Q: What does r²SCAN give for TiVI6 (space group No. 162)?
A: The total magnetic moment per atom is 0.00 Bohr magnetons per atom.

Q: What does r²SCAN give for MnPtO3 (space group No. 148) (remark: doubtful)?
A: The harmonic average of the effective mass of holes over crystal directions is 2.576 m₀.

Task: estimate the r2SCAN+rVV10 result for La2OSe2 (space group No. 62).
Answer: shear modulus of elasticity 25.1 GPa, modulus of elasticity 66.2 GPa, Poisson ratio (ν) 0.32, ρ_calc 5.97 g/cm³, bulk modulus −V(∂P/∂V) 57.9 GPa and universal anisotropy index A^U 0.62

Task: estimate the SOGGA result for WRh3 (space group P63/mmc).
Answer: cell volume per atom 13.7 A^3/atom
In the lab, it shows a volume of 14.00 Å³/atom (diffraction).

Q: What does r2SCAN+U give for Ca2NiVO6 (space group No. 11)?
A: The shear modulus of elasticity is 71.9 GPa, the modulus of elasticity is 189 GPa, the Poisson ratio (ν) is 0.31, the ρ_calc is 4.49 g/cm³, the bulk modulus −V(∂P/∂V) is 168 GPa and the universal anisotropy index A^U is 0.83.

Q: What does r²SCAN give for a neutral S-site vacancy in argyrodite-type Ag7AsS6 (site 12b at 0.13 0.12 0.86, S-rich)?
A: The formation energy is 0.72 eV.

Q: What does r²SCAN give for La12In3Sn (space group P4/mmm)?
A: The fractional change in magnetic moment per fractional change in volume is 8.73 and the bulk modulus −V(∂P/∂V) is 38.0 GPa.

Task: estimate the r²SCAN result for KLiZnO2 (space group No. 12).
Answer: ρ_calc 3.74 g/cm³, E_compound − E_competing phases -29 meV per atom and E_coh 3.62 eV/atom

Q: What does r²SCAN give for Li2CdI4 (space group No. 111) (-1.2% biaxial strain in the (001) plane)?
A: The frequency of the lowest Γ-point optical mode (negative values denote imaginary frequencies) is 39.57 1/cm, the direction-averaged optical dielectric constant is 3.493, the n_avg (long-wavelength limit, mean over directions) is 1.869 and the extraordinary minus ordinary refractive index is 0.006.

Task: estimate the r²SCAN result for Cu2Cd2O5 (space group C2/c).
Answer: ρ_calc 6.34 g/cm³, E_compound − E_competing phases 50 meV per atom and E_coh 3.59 eV/atom

Task: estimate the HSE06 + spin-orbit coupling result for mobile electrons in Cu2HgSnS4 (space group No. 31).
Answer: peak thermoelectric power factor per relaxation time at room temperature 1.3 ×10¹⁰ W/(m K² s), peak thermoelectric power factor per relaxation time at 600 K 3.6 ×10¹⁰ W/(m K² s) and peak thermoelectric power factor per relaxation time at 900 K 6.5 ×10¹⁰ W/(m K² s)

Q: What does PET-OMat-S+D3(BJ) (machine-learned potential) give for LuLiSSe (space group No. 12)?
A: The frequency of the lowest Γ-point optical mode (negative values denote imaginary frequencies) is 64.84 1/cm.

Q: What does r²SCAN give for Ba2PdPt3Sb4 (space group No. 115)?
A: The n(Ba 5p) per atom summed over filled states is 6.0, the DOS-weighted average of E − EF over occupied Ba 5p states is -13.47 eV, the n(Pd 4d) per atom summed over filled states is 9.4, the DOS-weighted average of E − EF over occupied Pd 4d states is -2.93 eV, the n(Pt 5d) per atom summed over filled states is 9.2 and the DOS-weighted average of E − EF over occupied Pt 5d states is -3.44 eV.

Q: What does r²SCAN give for ScPtSi3 (space group No. 10)?
A: The optical dielectric constant (real part, 633 nm) is 5.0 and the imaginary part of the dielectric function at 633 nm is 18.

Q: What does r2SCAN with HSE06 band edges give for P on Se's site in Ga5P3Se3 (space group Pmm2) (site 2h at 0.5 0.34 0.73) (remark: further charges may be stable)?
A: The unpaired electron count at charge 0 is 1 and the unpaired electron count at charge -1 is 0.00.

Task: estimate the r²SCAN result for K2Ca(CO3)2 (space group No. 166).
Answer: max. phonon frequency 1558 1/cm, ωLO,max at Γ 1558 1/cm, average phonon frequency ⟨ω⟩ 488 1/cm, Debye temperature from the first moment of the phonon density of states 936 K, maximum phonon gap 319 1/cm and zero-point energy 90.7 meV per atom

Q: What does HSE06 give for Ta2Co (space group No. 140) (+2% biaxial strain in the (110) plane)?
A: The frequency of the lowest Γ-point optical mode (negative values denote imaginary frequencies) is 79.18 1/cm.

Task: estimate the PET-MAD-S 1.6 (machine-learned potential) result for SnC9Si2 (space group No. 115) (+2.4% uniaxial strain along [110]).
Answer: strain energy 5.908 meV per atom and longitudinal stress in uniaxial tension (+) or compression (−) 9.505 GPa

Task: estimate the r²SCAN result for La2PtGe3 (space group Fmmm).
Answer: mean imaginary part of the interband dielectric function from 800 to 2500 nm 23

Task: estimate the r²SCAN result for Ca2TiRh4As3 (space group No. 115).
Answer: density of states at the Fermi level 0.48 per eV per atom

Q: What does r²SCAN give for BaSr2Ge3O9 (space group No. 2) (temperature: 300)?
A: The c-axis phonon thermal conductivity κph at room temperature (Boltzmann transport equation, r²SCAN meta-GGA) is 1.55 W/mK.

Q: What does r²SCAN give for cubic RbClO4 (space group F-43m)?
A: The stiffness matrix element C11 is 29.9 GPa, the stiffness matrix element C12 is 9.3 GPa and the stiffness matrix element C44 is 8.1 GPa.

Q: What does r2SCAN+U shifted to the HSE06 gap give for Mg6NiO8 (space group Fm-3m)?
A: The n∞ is 1.95, the ε∞ is 3.81, the index of refraction n for 589 nm light is 2.04, the Abbe coefficient is 13, the direct absorption onset at α = 1 μm⁻¹ is 3.57 eV and the calculated offset of the absorption onset above the band gap is 0.38 eV.

Task: estimate the r2SCAN+rVV10 result for LaPuCl6 (space group No. 174).
Answer: hole effective mass along [001] 15 m₀